Reported measurements

Researchers measured TiCr2 (Fd-3m, 24 atoms per cell, polycrystal, Powder X-ray diffraction with Si standard) and found that its volume of the unit cell is 334.1 Å³.
When Na3Li3Cr2F12 (Ia-3d, Z = 8, diffraction) is measured, the volume of the unit cell is 1874 Å³.